ErAu3Al7 (R-3c) by r2SCAN meta-GGA => cell volume per atom 17.7 A^3/atom; vs experiment: volume 17.59 Å³/atom (diffraction)
ErMoN2 (R-3m) by MACE-MPA-0 (machine-learned potential) (remark: not the ground state) => cell volume per atom 11.8 A^3/atom
Mg5NiPd6 (Immm) by r2SCAN meta-GGA => cell volume per atom 15.1 A^3/atom
RuCu4 (I4/mmm) by SG4 => cell volume per atom 11.9 A^3/atom
beta-UO3 (P21) by LAK => cell volume per atom 15.8 A^3/atom; vs experiment: UO3 (Pm-3m): volume 17.82 Å³/atom (diffraction)
Sb2Br9 (P-3m1) by r²SCAN+rVV10 => cell volume per atom 40.1 A^3/atom
Si5Ge4Sn (Imm2), under uniaxial strain of -2.4% in the [001] direction by DFT (PBEsol) => cell volume per atom 22.1 A^3/atom
Y3RhPd2 (P4/mmm) by r2SCAN meta-GGA => cell volume per atom 20.9 A^3/atom
InGa4As2P3 (R3m) by DFT-LDA => cell volume per atom 21.7 A^3/atom
PrAlSi2 (P-3m1) by r2SCAN meta-GGA => cell volume per atom 21.2 A^3/atom
Tl2PaWO6 (Fm-3m) by r2SCAN meta-GGA => cell volume per atom 14.7 A^3/atom
Au7In2Ga2 (C2/m) by DFT (PBEsol) => cell volume per atom 19.4 A^3/atom
InGa2Te3 (C2/m) by rev-vdW-DF2 => cell volume per atom 32.2 A^3/atom
Sr2SnTe3 (C2/c) by PET-MAD-S 1.6 (machine-learned potential) => cell volume per atom 35.9 A^3/atom
CaZrN2 (R-3m) by HSE06 hybrid DFT => cell volume per atom 13.2 A^3/atom
ZnMnAl4S8 (P-4) by r²SCAN+rVV10 => cell volume per atom 20.9 A^3/atom
Ag6AlSn3 (Cm) by PET-OMAD-S (machine-learned potential) => cell volume per atom 19.5 A^3/atom
TaW4Mo5 (P4/mmm) by PET-OMAD-S (machine-learned potential) => cell volume per atom 15.7 A^3/atom
FeAsO3 (Pnma) by r²SCAN+U => cell volume per atom 10.9 A^3/atom
NiPtCu (P4/nmm) by r2SCAN meta-GGA => cell volume per atom 12.5 A^3/atom
V3Rh2 (C2/c) by DFT (PBEsol) => cell volume per atom 13.2 A^3/atom
K2Cu2HfTe4 (C2/m) by r²SCAN+rVV10 => cell volume per atom 27.7 A^3/atom
GdCoSi3 (Fmm2) by r2SCAN meta-GGA => cell volume per atom 15.6 A^3/atom
Re2Al (I4/mmm) by r2SCAN meta-GGA => cell volume per atom 14.2 A^3/atom
Ca7Ti3Ta5N15 (P2/m) by r2SCAN meta-GGA => cell volume per atom 11.7 A^3/atom
Cs3RbPo2 (P-4m2) by r²SCAN+rVV10 => cell volume per atom 59.8 A^3/atom
SrSb2 (P2_1/m) by vdW-DF-cx => cell volume per atom 30.4 A^3/atom
Cs2PdTeO6 (P-3m1) by DFT (PBEsol) => cell volume per atom 18.9 A^3/atom
Ca4Zr3O10 (I4/mmm) by DFT (PBEsol) => cell volume per atom 13.9 A^3/atom
SiSSe (Ima2), -1% biaxial strain in the (010) plane by r²SCAN+rVV10 => cell volume per atom 26.2 A^3/atom
TaW4MoC6 (P3m1) by r2SCAN meta-GGA => cell volume per atom 12.8 A^3/atom
TaPd5 (Cmmm) by HSE06 hybrid DFT => cell volume per atom 15.1 A^3/atom